| Formula | Symmetry | Method | Result | measured |
|---|---|---|---|---|
| RbAuS | Cmcm | DFT-r2SCAN | ρ_calc 5.750 g/cc; mean NN distance 2.670 Å; cell parameter a 6.648 Å; b-axis lattice constant 8.149 Å; c lattice constant 6.706 Å; average distance from the Rb site to its 13 nearest neighbors 3.678 Å | a = 6.639, b = 8.119, c = 6.596 Å (diffraction, on the paper's own axes) |
| Ga2VBr8 | C2/m | DFT-HSE06 | size of the largest magnetic moment inside any vanadium atomic sphere 2.58 μ_B | - |
| MgAu5 | P-62m | DFT-PBEsol | ρ_calc 16.43 g/cc; mean NN distance 2.869 Å; cell parameter a 4.987 Å; c lattice constant 4.736 Å; average distance from the Au site to its 12 nearest neighbors 2.887 Å | - |
| Zn2PtO4 | P4322 | DFT-r2SCAN | Zn 3d electron count per atom (filled states) 9.9; Zn 3d-band center vs. VBM (occupied states) -4.72 eV; Pt 5d electron count per atom (filled states) 7.6; Pt 5d-band center vs. VBM (occupied states) -3.55 eV; O 2p electron count per atom (filled states) 5.1; O 2p-band center vs. VBM (occupied states) -3.69 eV | - |